Simulation summary

Q: What does DFT (PBEsol) give for tetragonal TiPbO₃ in #99 (under 10 GPa)?
A: The lowest optical phonon at the zone centre (negative if imaginary) is 42.16 cm⁻¹.

Task: estimate the DFT (r2SCAN) result for nickel boride (NiB) in #63 (+3% (001) biaxial strain).
Answer: lowest optical phonon at the zone centre (negative if imaginary) 191.4 cm⁻¹

Task: estimate the DFT (PBEsol) result for LuPO₃ in #167.
Answer: lowest optical phonon at the zone centre (negative if imaginary) -568.5 cm⁻¹

Task: estimate the SevenNet-l3i5 (machine-learned potential) result for Ti₂MnRu intermetallic in #123.
Answer: lowest optical phonon at the zone centre (negative if imaginary) 136.5 cm⁻¹

Task: estimate the DFT (PBEsol) result for Li5Zr2 in R-3m.
Answer: lowest optical phonon at the zone centre (negative if imaginary) 86.54 cm⁻¹, resistivity from phonons at 300 K (in the basal plane) 80.25 μΩ cm, resistivity from phonons at 300 K (along c) 75.02 μΩ cm, electron-phonon coupling constant λ 0.701 and electrons' mean free path at 300 K 2.345 nm

Q: What does PET-OMat-S (machine-learned potential) give for titanium niobium nitride (Ti₃NbN₄) in #221?
A: The lowest optical phonon at the zone centre (negative if imaginary) is 149.7 cm⁻¹.

Q: What does DFT (PBEsol) give for CoAl₅ intermetallic in #10?
A: The lowest optical phonon at the zone centre (negative if imaginary) is 106.2 cm⁻¹, the electron-phonon coupling constant λ is 0.300 and the electrons' mean free path at 300 K is 13.70 nm.

Task: estimate the DFT (PBE) result for AgMo₃ intermetallic in #123.
Answer: lowest optical phonon at the zone centre (negative if imaginary) 137.1 cm⁻¹

Q: What does DFT (PBEsol) give for zinc blende AlP in #216 (-1% (001) biaxial strain)?
A: The lowest optical phonon at the zone centre (negative if imaginary) is 438.8 cm⁻¹, the mean lattice thermal conductivity at 300 K is 86.64 W/(m K), the lattice thermal conductivity across the c axis at 300 K is 86.43 W/(m K), the lattice thermal conductivity along the c axis at 300 K is 87.05 W/(m K) and the mean lattice thermal conductivity at 300 K with a single isotope of each element is 86.64 W/(m K).
Experiment gives unstrained AlP (F-43m) a thermal conductivity of 0.9 W/(cm K), or 90 W/(m K) (300 K). Experiment gives unstrained AlP (cubic, F-43m) a thermal conductivity of 92 W/(m K). Experiment gives unstrained AlP (zincblende, F-43m) a thermal conductivity of 0.9 W/(cm K).

Task: estimate the DFT (PBEsol) result for CaZn2P2 in P-3m1.
Answer: lowest optical phonon at the zone centre (negative if imaginary) 92.61 cm⁻¹, mean lattice thermal conductivity at 300 K 6.753 W/(m K), lattice thermal conductivity across the c axis at 300 K 7.653 W/(m K), lattice thermal conductivity along the c axis at 300 K 4.952 W/(m K) and mean lattice thermal conductivity at 300 K with a single isotope of each element 6.970 W/(m K)
Experiment gives it a thermal conductivity of 3.3 W/(m K) (295 K, experimental lattice thermal conductivity).

Task: estimate the DFT (PBE) result for Tl in P63/mmc.
Answer: lowest optical phonon at the zone centre (negative if imaginary) 31.05 cm⁻¹

Q: What does DFT (PBEsol) give for MgSiO₃ in #167?
A: The lowest optical phonon at the zone centre (negative if imaginary) is 76.28 cm⁻¹, the mean electronic relative permittivity is 3.288, the lattice thermal conductivity along the c axis at 300 K is 3.696 W/(m K), the long-wavelength refractive index (mean over directions) is 1.813 and the birefringence (extraordinary less ordinary index) is 0.004.
In the lab, MgSiO3 (Pbca) shows an electronic permittivity of 2.66 (along c, 60 K, polarised infrared reflectance). In the lab, MgSiO3 (clinoenstatite, P21/c) shows a refractive index of 1.654 (at 589 nm). In the lab, MgSiO3 (enstatite, Pbca) shows a thermal conductivity of 4.5 W/(m K) (298 K, average of literature measurements, mostly 20-35 C) and a size of the birefringence of 0.009 (single crystal, at 589 nm, natural gem mineral).

Q: What does DFT (PBEsol) give for NiSi in Pmmn?
A: The lowest optical phonon at the zone centre (negative if imaginary) is 178.5 cm⁻¹.

Task: estimate the DFT (PBEsol) result for lithium oxide (Li₂O) in #225.
Answer: lowest optical phonon at the zone centre (negative if imaginary) 447.0 cm⁻¹, mean lattice thermal conductivity at 300 K 19.56 W/(m K) and mean lattice thermal conductivity at 300 K with a single isotope of each element 20.16 W/(m K)

Q: What does DFT (r2SCAN) give for silver subfluoride (Ag2F) in P-3m1?
A: The lowest optical phonon at the zone centre (negative if imaginary) is 79.42 cm⁻¹.

Q: What does DFT (PBEsol) give for gallium aluminum nitride (GaAl₂N₃) in #164 ((101̄0) plane strained biaxially by +3.6%, remaining dimensions unchanged)?
A: The lowest optical phonon at the zone centre (negative if imaginary) is 122.0 cm⁻¹, the mean electronic relative permittivity is 6.359 and the long-wavelength refractive index (mean over directions) is 2.522.
In experiments on GaAl2N3 (alloy, P63mc), the refractive index is 2.176 (film, in the basal plane, prism coupling at 632.8 nm).